Calculated properties

Rb₂LiCrF₅ [No. 139] by r²SCAN+U+rVV10 → net moment 0.00 μB per atom
Gd₂CdSb₄ [No. 115] by DFT (r2SCAN) → net moment 0.00 μB per atom
Zr₃O₂N₂F₂ [No. 164] by DFT (r2SCAN) → net moment 0.00 μB per atom
PbICl [P-62m] by r²SCAN+rVV10 → net moment 0.00 μB per atom
UCoGa [P-62m] by DFT (PBE) → net moment 0.42 μB per atom [experiment: saturation moment per atom = 0.2167 μB (spontaneous magnetization)]
LiGdO₂ [No. 62] by DFT (r2SCAN) → net moment 0.00 μB per atom
Ta₅Se₂ [No. 139] by vdW-DF3-opt2 → net moment 0.00 μB per atom
ThFe₂B₆ [No. 71] by DFT (r2SCAN) → net moment 0.38 μB per atom